Reported measurements

Li5ReO6 (P3112, Z = 3) | experimental | cell volume 310 Å³
CeGe2Ir2 (P4/nmm, 10 atoms per cell, diffraction) | experimental | cell volume 181 Å³
NaErS2 (delafossite (alpha-NaFeO2 type), R-3m, hexagonal axes, Z = 3, 300 K, hexagonal setting, powder XRD) | experimental | cell volume 266 Å³
Er2Ge2O7 (P41212, 44 atoms per cell, diffraction) | experimental | cell volume 567 Å³
CoFe2O4 (Fd-3m, 56 atoms per cell) | experimental | cell volume 588 Å³
Na3OBr (Pm-3m, Z = 1, 295 K, powder X-ray diffraction) | experimental | cell volume 95 Å³
NaSr3RuO6 (R-3c, hexagonal axes, Z = 6, diffraction) | experimental | cell volume 920 Å³
CeCoGe3 (I4mm, Z = 2, diffraction) | experimental | cell volume 183 Å³
K3Sb (Na3As type, P63/mmc, 8 atoms per cell) | experimental | cell volume 338 Å³
SrCuP2O7 (P21/c, Z = 4, 293 K, diffraction) | experimental | cell volume 544 Å³
GdMnSi (P4/nmm, 6 atoms per cell, polycrystal, powder X-ray diffraction) | experimental | cell volume 116 Å³
Cu3PS4 (Pmn21, Z = 2, diffraction) | experimental | cell volume 280 Å³
KSiHO3 (Cmce, Z = 16, diffraction) | experimental | cell volume 1260 Å³
AgAuCd2 (Heusler, Fm-3m, 16 atoms per cell, 24.82 Ag, 25.11 Au, 50.07 at.% Cd) | experimental | cell volume 294 Å³
CrB2 (AlB2 type, P6/mmm, 3 atoms per cell) | experimental | cell volume 23 Å³
CsMnCl3 (R-3m, hexagonal axes, 45 atoms per cell, diffraction) | experimental | cell volume 1260 Å³
LaCoO3 (R-3c, hexagonal axes, 30 atoms per cell, 295 K, powder XRD) | experimental | cell volume 335 Å³
Sr3MgPtO6 (R-3c, hexagonal axes, 66 atoms per cell, 293 K, diffraction) | experimental | cell volume 895 Å³
Ba3Gd2P4S16 (Pbcn, 100 atoms per cell, 293 K, diffraction) | experimental | cell volume 2490 Å³
Ba6NaNdSi4O16 (Pmc21, 56 atoms per cell, diffraction) | experimental | cell volume 843 Å³
Ti2N (I41/amd, 12 atoms per cell, diffraction) | experimental | cell volume 151 Å³
CrSe (NiAs type, P63/mmc, 4 atoms per cell) | experimental | cell volume 72 Å³
GeO2 (P3121, Z = 3, 298 K, diffraction) | experimental | cell volume 122 Å³
CeAl2Pd2 (P4/nmm, Z = 2, 293 K, diffraction) | experimental | cell volume 191 Å³
YbB6 (CaB6 type, Pm-3m, 7 atoms per cell, single crystal, X-ray diffraction) | experimental | cell volume 71 Å³
Cs2CeCl6 (P-3m1, 9 atoms per cell, diffraction) | experimental | cell volume 292 Å³
Ba2SiO4 (Pnma, 28 atoms per cell, diffraction) | experimental | cell volume 443 Å³
LiAl (B32 (NaTl type), Fd-3m, Z = 8) | experimental | cell volume 257 Å³
C (Pnnm, 120 atoms per cell, diffraction) | experimental | cell volume 1320 Å³
CsV2S2O (P4/mmm, 6 atoms per cell, X-ray diffraction) | experimental | cell volume 116 Å³
KAgC2S2N2 (Pbca, 64 atoms per cell, 213 K, diffraction) | experimental | cell volume 1290 Å³
NpPd3 (Pm-3m, 4 atoms per cell, X-ray powder diffraction) | experimental | cell volume 67 Å³